- CaAl2Te4 [P4/nbm], La on Ca's site: r²SCAN+rVV10 with HSE06 band edges (remark: further charges may be stable) E(+/0) - E_VBM 1.95 eV, E_CBM - E(+/0) 0.03 eV
- TiRh5Ga4 [P4/mmm]: r2SCAN minimum Rh–Ga interatomic distance 2.58 Å, minimum Ti–Rh interatomic distance 2.71 Å
- In2AlN3(100) surface [#119], 10.1 Å film: r2SCAN surface ionization potential (IP) 5.38 eV
- tetradymite-type Sb2Te2Se: r²SCAN+rVV10 (remark: without LO-TO splitting) highest Γ-point phonon frequency 184 cm⁻¹ [experiment: highest zone-centre phonon = 168 cm⁻¹ (rhombohedral tetradymite-type, 300 K, polarised micro-Raman)]